Crystal	Space group	experiment	Method	Remark	ΔE<sub>f</sub> [eV per atom]
WSn<sub>2</sub>S<sub>4</sub>Se<sub>2</sub>	C2/m	-	hybrid DFT (HSE06)	doubtful: it includes the strain energy of another functional's geometry	-0.28
NiAs-type ScTe	P6<sub>3</sub>/mmc	-	DFT (PBEsol)	-	-1.22
TiNb<sub>2</sub>Ga	P4/mmm	-	hybrid DFT (HSE06)	doubtful: it includes the strain energy of another functional's geometry	-0.29
FePt<sub>3</sub>B<sub>2</sub>	Fmm2	-	DFT (PBEsol)	-	-0.03
W2PtNi	Pmm2	-	hybrid DFT (HSE06)	-	-0.04
C<sub>8</sub>H<sub>11</sub>N<sub>7</sub>O<sub>5</sub>	P-1	-	r²SCAN+rVV10	-	-0.14
Ga<sub>4</sub>SnBi<sub>2</sub>Se	I-42m	-	DFT (r2SCAN)	-	-0.13
PdPt2Te2	P-1	-	DFT (r2SCAN)	-	-0.22
EuHfRh2	P4/mmm	-	DFT (r2SCAN)	-	-0.75
Ag<sub>3</sub>GeF<sub>6</sub>	Pnnm	-	DFT (r2SCAN)	-	-1.75
AlOCl	Pmmn	formation enthalpy = -2.746 eV/atom (powder, 298 K, solution calorimetry)	RPBE	it relaxed far from the starting structure	-2.21
Fe<sub>4</sub>Al<sub>3</sub>Si	P-1	-	DFT (r2SCAN)	-	-0.11
AcFeO<sub>3</sub>	Imma	-	DFT (r2SCAN)	-	-2.80
Rb<sub>2</sub>NdYSe<sub>4</sub>	P2/m	-	r²SCAN+rVV10	-	-2.03
AgAuF<sub>4</sub>	I4/mcm	-	DFT (r2SCAN)	-	-1.29
Sn<sub>4</sub>SbAs<sub>2</sub>	I-42m	-	r²SCAN+rVV10	-	0.00
CsPbScF<sub>6</sub>	P312	-	DFT (r2SCAN)	-	-3.39
KCu3F8	C2/m	-	DFT (r2SCAN)	-	-2.00
MnFe<sub>3</sub>	P4/mmm	-	DFT (r2SCAN)	doubtful: it includes the strain energy of another functional's geometry	0.16
BaMgAu<sub>2</sub>Cd	C2	-	DFT (PBEsol)	-	-0.56
Pb<sub>3</sub>Bi(PO<sub>4</sub>)<sub>3</sub>	Cc	-	revPBE+D3	it relaxed far from the starting structure	-1.86
HgCdSbP<sub>3</sub>	P4<sub>1</sub>	-	DFT (r2SCAN)	-	-0.01
AuRhF<sub>4</sub>	Cmmm	-	vdW-DF3-opt1	-	-1.07
C<sub>18</sub>H<sub>22</sub>N<sub>4</sub>O<sub>4</sub>	P-1	-	r²SCAN+rVV10	-	-0.21